Y₂HgO₄ [P3̄m1, #164] by r2SCAN => formation energy per atom -2.90 eV atom⁻¹
monoclinic chromium difluoride by PBE => formation energy per atom -2.21 eV atom⁻¹ [experiment: formation enthalpy = -778 kJ/mol (298 K)]
Mn₂CoH₇ [C2, #5] by r2SCAN => formation energy per atom -0.04 eV atom⁻¹
Ca₃Zn₂Ga₂ [Immm, #71] by r2SCAN+rVV10 => formation energy per atom -0.42 eV atom⁻¹
ZrSi2N3 [P-3m1] by PBEsol => formation energy per atom -0.74 eV atom⁻¹
delta-titanium dihydride [Fm3̄m, #225] by r2SCAN => formation energy per atom -0.55 eV atom⁻¹ [experiment: formation enthalpy = -0.4987 eV/atom (powder, experimental value quoted from a compilation)]
Ag₅Pb₂O₆ [P3̄1m, #162] by r2SCAN => formation energy per atom -0.57 eV atom⁻¹
OsC₂ [Pmmn, #59] by PET-OMAD-S (machine-learned potential) => formation energy per atom 0.95 eV atom⁻¹
HoTh₂As₃ [I4/mmm, #139] by r2SCAN => formation energy per atom -1.66 eV atom⁻¹
Tl₄As₂O₇ [P3̄m1, #164] by r2SCAN => formation energy per atom -1.20 eV atom⁻¹
bromine chloride (BrCl) [C2/m, #12] by r2SCAN+rVV10 => formation energy per atom -0.02 eV atom⁻¹
B₈PN₇ [P3m1, #156] by PET-OMAD-S (machine-learned potential) => formation energy per atom -0.95 eV atom⁻¹
Ti₄Mo₃Zn [P4mm, #99] by r2SCAN => formation energy per atom -0.13 eV atom⁻¹
Al₃Sb₂P [I4̄m2, #119] by PET-OMat-S (machine-learned potential) => formation energy per atom -0.25 eV atom⁻¹
LiYSi [P6̄2m, #189] by PBE => formation energy per atom -0.62 eV atom⁻¹
LiSnF₃ [R3̄, #148] by HSE06+D3 => formation energy per atom -2.57 eV atom⁻¹